crystal & symmetry & experiment & theory & result \\
\hline
TbFe6Sn6 & Cmcm & - & r²SCAN & hull distance 70 meV/atom; density of states at the Fermi level 0.36 per eV per atom; bare electronic specific heat coefficient γ 11.0 mJ/(mol K²); theoretical density 8.80 g/cc; net magnetic moment excluding 4f moments 0.00 μB per formula unit \\
Zr$_5$GaSn$_3$ intermetallic & P6$_3$/mcm & - & ab initio molecular dynamics (r²SCAN, at a learned potential's melting point) & melting enthalpy ΔH$_m$ from first-principles molecular dynamics 414.9 kJ/mol; volume change on melting 9.6 %; solid-phase volume V$_s$ at the calculated T$_m$ (AIMD) 23.17 A^3/atom; mass density of the liquid phase from first-principles molecular dynamics at the computed melting point 6.41 g/cc; mean atomic D$_{liq}$ at the calculated T$_m$ (ab initio MD) 3.2 10⁻⁵ cm²/s; AIMD density of states at the Fermi level of the liquid at the calculated melting point 0.90 per eV and atom \\
copper ruthenium oxide (CuRu$_2$O$_6$) & P4$_2$/mnm & - & r²SCAN & hull distance 0.0 meV/atom; atomization energy per atom 4.73 eV per atom; density of states at the Fermi level 0.19 per eV per atom; bare electronic specific heat coefficient γ 4.14 mJ/(mol K²); theoretical density 6.43 g/cc \\
cubic hafnium tungstate (HfW2O8) & - & - & r²SCAN & isochoric heat capacity C$_V$ at T = 50 K 52 J/(mol K); isochoric heat capacity C$_V$ at T = 100 K 108 J/(mol K); isochoric heat capacity C$_V$ at T = 200 K 172 J/(mol K); isochoric heat capacity C$_V$ at T = 298 K 205 J/(mol K); isochoric heat capacity C$_V$ at T = 600 K 248 J/(mol K); isochoric heat capacity C$_V$ at T = 1000 K 264 J/(mol K) \\
iron silicide (FeSi$_3$) & P2/m & - & PET-MAD, harmonic, on a structure that the potential relaxed and DFT didn't & upper-to-lower edge frequency ratio of the lowest phonon band gap (machine-learning potential, 1 if no gap) 1; vibrational zero-point energy calculated with a machine learning force field 54.6 meV/atom; vibrational entropy at 298 K by a learned potential 79.6 J/(mol K) \\
strontium erbium oxide (SrEr$_2$O$_4$) & Pnma & - & r²SCAN & isochoric heat capacity C$_V$ at T = 50 K 28.7 J/(mol K); isochoric heat capacity C$_V$ at T = 100 K 70.0 J/(mol K); isochoric heat capacity C$_V$ at T = 200 K 122.5 J/(mol K); isochoric heat capacity C$_V$ at T = 298 K 145.6 J/(mol K); isochoric heat capacity C$_V$ at T = 600 K 166.6 J/(mol K); isochoric heat capacity C$_V$ at T = 1000 K 171.5 J/(mol K) \\
delafossite CoO$_2$Pd & R$\bar{3}$m & Sommerfeld coefficient = 1.28 mJ/(mol K²) & PBEsol+DMFT & γ$_{el}$ 1.236 mJ/(mol K²) \\
BaNiN & P42/mmc & - & r²SCAN & hull distance 71 meV/atom; density of states at the Fermi level 0.43 per eV per atom; bare electronic specific heat coefficient γ 3.00 mJ/(mol K²); theoretical density 6.27 g/cc \\